Within r2SCAN+rVV10, Ba$_{4}$AuAsO (space group Cmcm, orthorhombic) is found to have a magnitude of e²qQ/h at the O site of 2.40 MHz and a frequency of the uppermost O NQR line of 0.719 MHz.
Within optB88-vdW, C40 niobium disilicide (space group P6$_{2}$22, hexagonal) is found to have an E$_{f}$ of -0.4 eV per atom. Experimentally, NbSi2 (P6222) has a formation enthalpy of -32.1 kcal/mol (298 K).
V$_{2}$Pt$_{9}$Au (space group P4/mmm, tetragonal) was studied in r2SCAN meta-GGA, where its DOS at E$_{F}$ equals 0.92 per eV per atom.
Within HSE06 hybrid DFT, the La$_{3}$Bi$_{2}$Te(11$\bar{2}$0) surface (space group P$\bar{3}$m1, trigonal) (6.9 Å thick) is found to have a work function of 3.2 eV.
Within r2SCAN meta-GGA, Cr$_{4}$GeSiC$_{2}$ (space group P$\bar{6}$m2, hexagonal) is found to have a principal component of the electric field gradient at the germanium site of -20.2 ×10²¹ V/m², a Ge quadrupolar asymmetry parameter η$_{Q}$ of 0.00, a magnitude of e²qQ/h at the Ge site of 95.6 MHz, a frequency of the uppermost Ge NQR line of 15.9 MHz, a principal component of the electric field gradient at the silicon site of -7.35 ×10²¹ V/m² and a Si quadrupolar asymmetry parameter η$_{Q}$ of 0.00.
Within r2SCAN meta-GGA, the TaW(110) surface (space group P4/nmm, tetragonal) is found to have a surface energy of 3.1 J/m^2.
Within r2SCAN+U, Rb$_{2}$LiFeF$_{6}$ (space group Fm$\bar{3}$m, cubic) is found to have a maximum on-site magnetic moment of 4.10 μB, a saturation magnetization of 0.00 T and an E(lowest non-FM order) − E(FM) of -1 meV per magnetic atom.
Within r2SCAN-L, rhombohedral cesium tribromogermanate (space group R3m, rhombohedral) is found to have an a-axis length of 7.912 angstrom and a c of 10.058 angstrom. As measured, it has a = 7.899, c = 9.998 Å (powder X-ray diffraction).
K replacing Ba in Ba$_{2}$TiSi$_{2}$O$_{8}$ (space group P4bm, tetragonal) was studied in DD-RSH-CAM (remark: further charges may be stable), where its (0/-) thermodynamic transition level above the valence band edge equals 2.26 eV and its (0/-) thermodynamic transition level below the conduction band edge equals 6.14 eV.
Within r2SCAN meta-GGA, the La$_{2}$RhPtP$_{2}$(11$\bar{2}$0) surface (space group P$\bar{6}$m2, hexagonal) (6.2 Å thick) is found to have an average nearest-neighbor distance ⟨d$_{NN}$⟩ of 2.565 angstrom, a height difference between the highest and lowest nuclei in the film of 4.425 angstrom and a shortest interatomic distance d$_{min}$ of 2.232 angstrom.
Within r2SCAN meta-GGA, VMn$_{2}$Al$_{3}$ (space group P4mm, tetragonal) is found to have a volume-normalised absorption cross-section of a small spherical particle in water over 400–700 nm of 12 μm²/μm³ and a volume-normalised absorption cross-section of a small spherical particle in water over 700–1350 nm of 4.6 μm²/μm³.
Within r2SCANh, Ru2VGe (space group Fm-3m) is found to have a spin moment at the V site of 1.07 μB.